GeS(100)/FeAs2(010) heterojunction
functional: r²SCAN+rVV10 with HSE06 band edges
VBO (GeS relative to FeAs2): 0.508 eV
CBO (GeS relative to FeAs2): 0.873 eV

TiMnIrAl in I-4m2
functional: DFT (r2SCAN)
site-averaged Mn spin moment (incl. induced contributions): 3.88 μ_B

strontium oxide in P63/mmc, no. 194
functional: hybrid DFT (HSE06)
atomic volume: 17.1 Å³ per atom
measured: SrO (Fm-3m): volume 17.01 Å³/atom (diffraction)

lanthanum hexaferrite in P63/mmc, no. 194
functional: r²SCAN+U shifted to the HSE06 gap
long-wavelength refractive index: 2.39
high-frequency relative permittivity: 5.69
index of refraction n for 589 nm light: 2.52
double refraction at long wavelengths: 0.099
Δn at 589 nm: 0.186
direct absorption onset at α = 1 μm⁻¹: 1.36 eV

Hg6S4SeTe in Cm
functional: Stillinger-Weber (force field)
remark: without LO-TO splitting
maximum zone-center phonon frequency (no LO-TO splitting): 341 cm^-1

Ba3P2Se8 in P21/c, no. 14, Na on the Ba site (Na_Ba), site 4e at 0.42 0.52 0.33
functional: r²SCAN+rVV10 with HSE06 band edges
zero-phonon line for electron capture in charge state 0: 1.67 eV
d_FC (electron capture, initial charge state 0): 0.82 eV
mean phonon energy E_ph for capture of an electron by the 0 charge state: 23 meV
lower limit of the Huang-Rhys parameter for electron capture at q = 0: 35.1
classical barrier for nonradiative electron capture in the 0 charge state: 0.22 eV
vertical emission energy for radiative electron capture by the 0 state: 0.85 eV

bismuth vanadate in C2, no. 5
functional: DFT (r2SCAN)
compression modulus: 23 GPa
measured: BiVO4 (C2/c): bulk modulus 150 GPa

intermetallic CeIr2 in Fd-3m, no. 227
functional: DFT (r2SCAN)
crystallographic density D_x: 15.97 g cm⁻³
E_compound − E_competing phases: -96 meV/atom
energy of cohesion: 6.90 eV/atom

junction between CdTe and Zn0.1875Mg0.8125Te, pseudomorphic on CdTe(110)
functional: HSE06 with spin–orbit coupling
CBO (Zn0.1875Mg0.8125Te relative to CdTe): 0.736 eV
VBO (CdTe relative to Zn0.1875Mg0.8125Te): 0.492 eV
theoretical energy gap of CdTe: 1.27 eV
theoretical energy gap of Zn0.1875Mg0.8125Te: 2.49 eV

Rb4CeY3Te8 in R-3m
functional: r²SCAN+rVV10
number of electrons in occupied 4p states per Rb atom: 6.0
DOS-weighted average of E − E_VBM over occupied Rb 4p states: -11.78 eV
number of electrons in occupied 5d states per Ce atom: 1.8
number of electrons in occupied 4f states per Ce atom: 1.2
DOS-weighted average of E − E_VBM over occupied Ce 4f states: -0.15 eV
number of electrons in occupied 4d states per Y atom: 1.8

LiZnN(110)/B(01-12) interface
functional: r²SCAN+rVV10
W_sep: 2.88 J/m²
shortest interfacial contact distance: 1.47 Å
interfacial dipole energy: -2.13 eV

sodium silver niobium oxide (Na2AgNbO4) in I-42m, no. 121
functional: GAM
remark: without LO-TO splitting
maximum zone-center phonon frequency (no LO-TO splitting): 769 cm^-1

silver rhodium sulfide (AgRhS2) in R3m, no. 160
functional: DFT (r2SCAN)
modulus of elasticity in shear: 28.3 GPa
tensile modulus: 77.3 GPa
Poisson's ratio: 0.37
crystallographic density D_x: 6.28 g cm⁻³
inverse volume compressibility: 97.5 GPa
universal anisotropy index A^U: 0.95

silver magnesium aluminum sulfide (AgMg2AlS4) in I-42m, no. 121
functional: DFT (r2SCAN)
remark: signs depend on the cell's orientation
piezoelectric stress constant (e14): -0.29 C/m2
piezoelectric stress constant (e36): -0.23 C/m2

NdBi2O4I in P4/mmm, no. 123, La on the Nd site (La_Nd), 1 in 4
functional: DFT (PBEsol)
DOS within ~0.4 eV of E_F: 0.461 states/eV per atom
spin polarisation of the electronic states near the Fermi level: 96.82 %
net magnetic moment of the simulation cell (spin only): 8.876 μ_B
largest atomic spin magnetic moment: 2.884 μ_B

B35 CoSn, double counting: fixed, bands: r2scan, kelvin: 600
functional: r²SCAN+DMFT at 600 K with a fixed double counting
magnetic-ion share of the DMFT DOS at the gap edge where that share is smaller (0 if gapless or if a wide band sets the gap): 0.00 %

alpha-tungsten carbide
functional: DFT (r2SCAN)
electronic density of states N(E_F) with SO coupling: 0.13 per eV per atom
cohesive energy including spin-orbit coupling: 7.76 eV/atom
measured: cohesive energy 8.15 eV per atom

CaBr2(010)/CuInTe2(001) heterojunction
functional: r²SCAN+rVV10 with HSE06 band edges
VBO (CaBr2 relative to CuInTe2): -2.18 eV
CBO (CaBr2 relative to CuInTe2): 2.87 eV

SrFeTeO6 in C2, no. 5
functional: r²SCAN+U
m_h* (2° from a): 3.4 m_0
hole effective mass along the b axis: 9.2 m_0
hole effective mass at 2 degrees from the direction perpendicular to the ab plane: 22 m_0

intermetallic Pd5Al3 in Pbam, no. 55
functional: DFT (r2SCAN)
number of electrons in occupied 4d states per Pd atom: 9.3
palladium 4d band centre (filled states only, Fermi level at zero): -3.72 eV
number of electrons in occupied 3p states per Al atom: 2.1
aluminum 3p band centre (filled states only, Fermi level at zero): -4.24 eV

intermetallic MgZnInAl2 in I4mm, no. 107
functional: rMS-RPBEl
DOS within ~0.2 eV of E_F: 0.251 states/eV per atom

hexagonal gallium nitride, C on the N site (C_N)
functional: r²SCAN with HSE06 band edges
zero-phonon line for electron capture in charge state 0: 2.23 eV
d_FC (electron capture, initial charge state 0): 0.35 eV
mean phonon energy E_ph for capture of an electron by the 0 charge state: 64 meV
lower limit of the Huang-Rhys parameter for electron capture at q = 0: 5.4
classical barrier for nonradiative electron capture in the 0 charge state: 2.56 eV
vertical emission energy for radiative electron capture by the 0 state: 1.88 eV

yttrium gold selenide (Y3AuSe2) in Immm, no. 71
functional: r²SCAN+rVV10
bulk resistivity times mean free path along the axis where the product is largest: 27.9 ×10⁻¹⁶ Ω m²

corundum-type indium sulfide, +1% biaxial strain in the (10-10) plane
functional: hybrid DFT (HSE06)
atomic volume: 22.4 Å³ per atom
measured: unstrained In2S3 (R-3c): volume 21.83 Å³/atom (diffraction)

GeSiAs2 in Pm, no. 6
functional: DFT (r2SCAN)
E_form: -0.06 eV/atom

potassium sodium calcium iodide (K2NaCaI5) in Cmc21, no. 36
functional: r²SCAN+rVV10
formation energy relative to the convex hull: 31 meV/atom
energy of cohesion: 3.06 eV/atom
crystallographic density D_x: 3.56 g cm⁻³
SOC-corrected formation energy: -1.655 eV/atom

Sr3Ni2In3 in C2/m
functional: DFT (r2SCAN)
crystallographic density D_x: 5.54 g cm⁻³
E_compound − E_competing phases: 41 meV/atom
energy of cohesion: 3.12 eV/atom
DOS at E_F: 0.48 per eV per atom

monoclinic gallium oxide, Fe-Li pair (Fe_Ga–Li_i)
functional: DFT (r2SCAN)
E_bind for (Fe_Ga–Li_i)^2+ from Fe_Ga^+ + Li_i^+ (positive = bound): -0.38 eV
E_bind for (Fe_Ga–Li_i)^+ from Fe_Ga^0 + Li_i^+ (positive = bound): 0.03 eV
E_bind for (Fe_Ga–Li_i)^0 from Fe_Ga^- + Li_i^+ (positive = bound): 0.69 eV

intermetallic Ni3AuSn2 in P-3m1, no. 164
functional: AM05
atomic volume: 14.5 Å³ per atom

KHCl2 in R-3m
functional: hybrid DFT (HSE06)
theoretical bandgap energy: 6.61 eV

Sc4In2CN in P-3m1, no. 164
functional: DFT (r2SCAN)
abs. cross section per particle volume (small sphere in water, 400–700 nm): 21 μm²/μm³
abs. cross section per particle volume (small sphere in water, 700–1350 nm): 6.1 μm²/μm³

sodium scandium chromium oxide (Na3Sc3CrO8) in R-3m, no. 166
functional: r²SCAN+U
hole effective mass in the ab plane: 4.0 m_0